Simulation summary

compound; symmetry; system; measured; method; remark; result
irarsite (IrAsS); P213; -; -; r²SCAN, static, by perturbation theory; -; "powder-averaged static d 2.16 pm/V; largest static d for like polarisations 2.95 pm/V"
BeSiN2; Cc; -; -; r²SCAN; -; formation energy -1.25 eV per atom
Tc₅ZnGa₃Si₆; No. 9; -; -; r²SCAN; -; formation energy -0.43 eV per atom
Cu2B2S3; Cmcm; -; -; r²SCAN; -; "density 4.29 g/cm³; cohesive energy 4.28 eV/atom"
Rb₃KAs₂O₅; No. 8; -; -; r²SCAN; -; volume 20.9 Å³ per atom
kotulskite (PdTe); No. 194; -0.75% biaxial strain in the (0001) plane; unstrained PdTe (P63/mmc): band gap = 0 eV (a metal, no gap); RPBE; -; theoretical band gap 0.00 eV
half-Heusler MgAgSb; -; at 3 GPa; -; GGA-PBEsol; -; bulk modulus 81 GPa
Rb₃Sc₂CrO₆; No. 12; compare: mixture; -; LDA against the same mixture; -; energy in LDA above the mixture of its competing phases 31 meV per atom
Cr2TaNbO8; P2; -; -; r²SCAN; -; formation energy -2.73 eV per atom
SrCuSbOSe2; P21/m; -; -; r²SCAN+rVV10; -; "density 5.94 g/cm³; energy above competing phases -10 meV/atom; cohesive energy 4.18 eV/atom"
La₄AlTe₃; No. 221; -; -; r²SCAN+rVV10; -; formation energy -1.47 eV per atom
MnMo2O7; R-3; -; -; PET-OMat; -; rise of pressure for each kelvin at fixed volume and 300 K by a learned potential 0.37 MPa/K
Au₅PdSn₂; No. 25; -; -; AM05; -; density of states within about 0.2 eV of the Fermi level 0.305 states/eV per atom
CdInAlS₄; No. 160; two-dimensional (2D) nanosheet, 2 layers; -; r²SCAN+D3(BJ); doubtful; surface electron affinity 3.88 eV
ordered Sc₀.₅Al₀.₅N; No. 156; -; -; GGA-PBEsol; -; "lowest optical phonon at the zone centre (negative if imaginary) 207.2 cm⁻¹; mean lattice thermal conductivity at 300 K 69.10 W/(m K); lattice thermal conductivity across the c axis at 300 K 74.90 W/(m K); lattice thermal conductivity along the c axis at 300 K 57.52 W/(m K); mean lattice thermal conductivity at 300 K with a single isotope of each element 69.14 W/(m K)"
CdTi(BO₃)₂; No. 148; -; -; DD-r²SCANH with spin-orbit coupling; -; excess of the least direct gap over the band gap by DD-r2SCANH 0.11 eV